First-principles data

K2PbHfTe4 in P2/m
functional: r2SCAN shifted to the HSE06 gap + spin-orbit coupling
computed onset–gap separation (E_onset − E_gap): 0.36 eV
absorption threshold for vertical transitions at α = 10 μm⁻¹: 1.91 eV
ideal solar conversion efficiency of a 0.5 micron thick PV cell without phonon-assisted absorption: 19.1 %

ordered Na₀.₅Li₁.₅Se in P-4m2
functional: DFT (PBEsol)
direction-averaged hole mass mh (harmonic mean): 0.655 mₑ
Voigt–Reuss–Hill shear modulus: 18.74 GPa
VRH-averaged elastic modulus E: 47.19 GPa
stiffness matrix element C11: 60.18 GPa
stiffness matrix element C12: 19.41 GPa

BaSr3Ti4O12 in I4mm, electrons
functional: r2SCAN + spin-orbit coupling
(PF/τ)_max (300 K, abs(S) ≥ 100 μV/K): 9.2 ×10¹⁰ W/(m K² s)

MnCrAsF in Pmmn
functional: r2SCAN+rVV10
volume per atom: 14.2 Å3/atom

FeCuLuBaO₅ in P4mm
functional: DFT (PBEsol)
remark: not the ground state
volume per atom: 12.2 Å3/atom
lab value: volume 12.58 Å³/atom (diffraction)

Ta₃SeBr₄Cl₃ in P3m1
functional: r2SCAN+rVV10
effective mass of electrons: 2.90 mₑ

RhAgAsO₆ in P-31c
functional: DFT (r2SCAN)
occupation n_4p per As atom: 1.1
centroid of the occupied As 4p PDOS (EF = 0): -6.19 eV
occupation n_2p per O atom: 4.8
centroid of the occupied O 2p PDOS (EF = 0): -3.67 eV

CaGaO₄B in Ccc2, point defect Mg(Ga)
functional: hybrid DFT (HSE06)
remark: further charges may be stable
(0/-1) acceptor level above the valence band: 1.30 eV
(0/-1) acceptor level below the conduction band: 4.55 eV

BaPdCuSb2 in P4/nmm
functional: DFT (r2SCAN)
imaginary part of the interband dielectric function at 3 eV: 12
imaginary part of the interband dielectric function at 5 eV: 7.8

baddeleyite-type HfO₂, Al(Hf)–Lu(Hf) complex
functional: hybrid DFT (HSE06)
pair binding energy (> 0 is attractive) for Fermi energy at mid-gap: 0.01 eV
pair binding energy (> 0 is attractive) for Fermi energy at the conduction band edge: 0.01 eV

Cu(111)/HfGeO₄(001) (scheelite type)
functional: r2SCAN+rVV10
interfacial separation: 2.10 Å

Ni₂TmGe₂ in I4/mmm
functional: DFT (r2SCAN)
imaginary part of the interband dielectric function at 0.5 eV: 53
imaginary part of the interband dielectric function at 0.75 eV: 33
imaginary part of the interband dielectric function at 1 eV: 22
imaginary part of the interband dielectric function at 1.25 eV: 13
imaginary part of the interband dielectric function at 1.5 eV: 11
imaginary part of the interband dielectric function at 2 eV: 9.5

ordered GeSe₀.₇₅S₀.₂₅ in Pmn2₁
functional: hybrid DFT (HSE06)
computed minimum direct band gap: 1.08 eV
computed fundamental gap including spin–orbit effects: 1.01 eV
mass density: 5.09 g/cm^3
formation energy ΔEcp relative to the most competing phases: 102 meV per atom
lab value: GeSe0.75S0.25 (alloy, Pnma): band gap 1.27 eV (nanostructure, diffuse reflectance)

Al₃IrRh₂ in P4/mmm
functional: DFT (r2SCAN)
shear modulus μ: 122 GPa
Young modulus: 310 GPa
Poisson ratio: 0.27
mass density: 9.99 g/cm^3
B: 227 GPa
elastic anisotropy index Aᵁ: 0.03

Zn3In2Se6 in R3, at 300 K
functional: r2SCAN+rVV10
cubic anharmonic force as a percentage of the harmonic force at classical thermal displacements: 20
percentage share of four-phonon interactions in the scattering of heat-conducting phonons: 9
coherences' conductivity κC as a percentage of total lattice thermal conductivity: 2

ordered Hg₀.₂₅Cd₀.₇₅Te in P-4m2, point defect Tm(Hg)
functional: r2SCAN+rVV10 with HSE06 band edges
remark: 4f levels left out
(+1/0) donor level below the conduction band: 0.01 eV